Reported measurements

Task: give the experimental result for Tl2HgGeTe4 (I-42m, 16 atoms per cell, 175 K, diffraction).
Answer: volume of the conventional unit cell 493.7 Å³

Q: What volume of the conventional unit cell has been measured for C10H12N2NiO6S2 (P-1, Z = 1, 296 K, diffraction)?
A: 333.6 Å³.

Task: give the experimental result for NaMnF4 (P21/c, Z = 2, diffraction).
Answer: volume of the conventional unit cell 153.3 Å³

Task: give the experimental result for K2BaS12O12 (P2/c, 54 atoms per cell, diffraction).
Answer: volume of the conventional unit cell 1065 Å³

Q: What volume of the conventional unit cell has been measured for Li2U3P2O15 (I41/amd, 88 atoms per cell, diffraction)?
A: 1266 Å³.

Task: give the experimental result for Ga2H14C4Se5N2 (C2/c, 108 atoms per cell, 293 K, diffraction).
Answer: volume of the conventional unit cell 1427 Å³

Task: give the experimental result for CaWO4 (I41/a, 24 atoms per cell, 298 K, diffraction).
Answer: volume of the conventional unit cell 313.1 Å³

Q: What volume of the conventional unit cell has been measured for PbMoO4 (I41/a, Z = 4, powder, X-ray diffraction)?
A: 357.9 Å³.

Q: What volume of the conventional unit cell has been measured for Cr2CuS4 (Fd-3m, Z = 8, diffraction)?
A: 945.2 Å³.

Q: What volume of the conventional unit cell has been measured for Li2BaSn (Pmmn, 8 atoms per cell, 295 K, X-ray diffraction)?
A: 224.9 Å³.

Task: give the experimental result for Ba4Al3Cu2F21 (P212121, Z = 4, 293 K, diffraction).
Answer: volume of the conventional unit cell 1610 Å³

Task: give the experimental result for K2NaScF6 (Fm-3m, Z = 4, 298 K, powder X-ray diffraction).
Answer: volume of the conventional unit cell 608.5 Å³

Task: give the experimental result for Bi2Se3 (R-3m, hexagonal axes, Z = 3).
Answer: volume of the conventional unit cell 424.7 Å³

Q: What volume of the conventional unit cell has been measured for AlSeBr7 (Pc, Z = 2, diffraction)?
A: 623.7 Å³.

Q: What volume of the conventional unit cell has been measured for PrCoO3 (Pnma, 20 atoms per cell, diffraction)?
A: 217.7 Å³.

Task: give the experimental result for ScF3 (ReO3 type, Pm-3m, Z = 1, 298 K).
Answer: volume of the conventional unit cell 64.55 Å³

Task: give the experimental result for NdNi9In2 (YNi9In2 type, P4/mbm, Z = 2).
Answer: volume of the conventional unit cell 330.9 Å³

Task: give the experimental result for SrCu4As2 (R-3m, hexagonal axes, Z = 3, diffraction).
Answer: volume of the conventional unit cell 358.8 Å³

Q: What volume of the conventional unit cell has been measured for Te (hexagonal, P3121, 3 atoms per cell)?
A: 101.2 Å³.

Q: What volume of the conventional unit cell has been measured for P2Pb2O7 (P-1, 44 atoms per cell, diffraction)?
A: 609.7 Å³.

Q: What volume of the conventional unit cell has been measured for YbSO4 (hexagonal, CePO4 type, P6222, Z = 3, single crystal, first crystal, possibly slightly hydrated, X-ray diffraction)?
A: 274.7 Å³.

Task: give the experimental result for BaTiO3 (P4mm, Z = 1, diffraction).
Answer: volume of the conventional unit cell 64.27 Å³

Task: give the experimental result for V3Cd5P6O25 (C2/c, Z = 4, diffraction).
Answer: volume of the conventional unit cell 1869 Å³

Task: give the experimental result for Na4Se2H6O11 (orthorhombic, Na2CrO4.1.5H2O type, Fdd2, Z = 8, single crystal, 100 K, non-standard setting, single-crystal X-ray diffraction).
Answer: volume of the conventional unit cell 2052 Å³

Task: give the experimental result for Rb2PdBr6 (K2PtCl6 type, Fm-3m, Z = 4).
Answer: volume of the conventional unit cell 1077 Å³

Task: give the experimental result for Au (Fm-3m, 4 atoms per cell, diffraction).
Answer: volume of the conventional unit cell 67.83 Å³

Q: What volume of the conventional unit cell has been measured for Tb3Se4 (I-43d, Z = 4, diffraction)?
A: 660.8 Å³.

Task: give the experimental result for PbTe (Fm-3m, 8 atoms per cell).
Answer: volume of the conventional unit cell 268.8 Å³

Task: give the experimental result for AgAlS2 (chalcopyrite, I-42d, Z = 4, 298 K).
Answer: volume of the conventional unit cell 333.3 Å³

Task: give the experimental result for K2C5O9N8 (P-1, 48 atoms per cell, 293 K, diffraction).
Answer: volume of the conventional unit cell 611.8 Å³

Task: give the experimental result for MnH6C5O4 (R-3, hexagonal axes, 288 atoms per cell, 293 K, diffraction).
Answer: volume of the conventional unit cell 3257 Å³

Task: give the experimental result for Sc2O3 (Ia-3, Z = 16, powder X-ray diffraction).
Answer: volume of the conventional unit cell 953.1 Å³